| Crystal | Symmetry | Case | measured | Theory | Result |
|---|---|---|---|---|---|
| Li₅FeSi₂O₈ | C2 | - | - | r2SCAN+U shifted to the HSE06 gap | refractive index at 589 nm (at 34° from c) 1.67; refractive index at 589 nm (at 34° from a) 1.69; refractive index at 589 nm (along b) 1.71 |
| CaNiGa₃Ge | I4mm | - | - | DFT (r2SCAN) | electrons per atom (filled shells, Ge 4s) 1.5; band centre from the Fermi level (filled shells, Ge 4s) -8.34 eV; electrons per atom (filled shells, Ge 4p) 3.1; band centre from the Fermi level (filled shells, Ge 4p) -2.92 eV |
| triclinic niobium trisulfide | - | - | - | r2SCAN+rVV10 | rms displacement at 298 K (Nb, a) 0.074 Å; rms displacement at 298 K (Nb, b) 0.063 Å; rms displacement at 298 K (Nb, c) 0.074 Å; rms displacement at 298 K (S, a) 0.088 Å; rms displacement at 298 K (S, b) 0.085 Å; rms displacement at 298 K (S, c) 0.098 Å |
| Nb₃B₂ | P4/mbm | - | - | DFT (r2SCAN) | bulk modulus 245 GPa |
| NiAlGa | Amm2 | - | - | r2SCAN+rVV10 | formation energy -0.37 eV per atom |
| TmAgSe₂ | P2₁2₁2₁ | substitutional Br impurity at the Se site, site 4a at 0.23 0.58 0.73, in the growth that favours it most | - | r2SCAN with HSE06 band edges | formation energy with Fermi level at valence band top (charge +1) -0.06 eV; formation energy with Fermi level at valence band top (charge 0) 1.95 eV; formation energy with Fermi level at valence band top (charge -1) 4.40 eV |
| hafnium germanate | Cmmm | -2.4% biaxial strain in the (100) plane | - | WC | energy relative to the unstrained cell 21.71 meV/atom; mean in-plane stress, positive in tension -13.78 GPa |
| TaV₃Nb₂Ru₂ | Fmmm | - | - | PET-OMAD-S (machine-learned potential) | formation energy -0.18 eV per atom |
| KSrMn₂Br₈ | P3̄ | - | - | hybrid DFT (HSE06) | calculated band gap 0.00 eV |
| TaTi₂Mo₃ | P4/mmm | - | - | WC | density of states within about 0.2 eV of the Fermi level 1.537 states/eV per atom |
| In16O17 | Cm | temperature: 900, bands: hse06, carriers: electrons, doping: 19 | - | strained cells' stresses (r2SCAN) | longitudinal modulus, as AMSET was given it 126 GPa |
| Zn₃Cd₃Se₂Te₄ | P3m1 | - | - | DFT (r2SCAN) | hole mass (harmonic mean over directions) 0.270 m_e |
| SrLaMnO4 | I4mm | - | - | r2SCAN+U | interband ε2 (0.5 eV) 1.3; interband ε2 (0.75 eV) 2.3; interband ε2 (1 eV) 2.5; interband ε2 (1.25 eV) 2.3; interband ε2 (1.5 eV) 2.1; interband ε2 (2 eV) 3.6 |
| Fe₃CoGe₄ | R3 | - | - | DFT (r2SCAN) | shear modulus 76 GPa; Young's modulus 192 GPa |
| LiYGa₄ | P6̄m2 | - | volume 18.48 Å³/atom (diffraction) | DFT (r2SCAN) | volume 18.4 Å³ per atom |
| RbCaPO₄ | P2₁/m | - | - | hybrid DFT (HSE06) | calculated least direct gap 6.76 eV; calculated band gap with spin-orbit coupling 6.76 eV |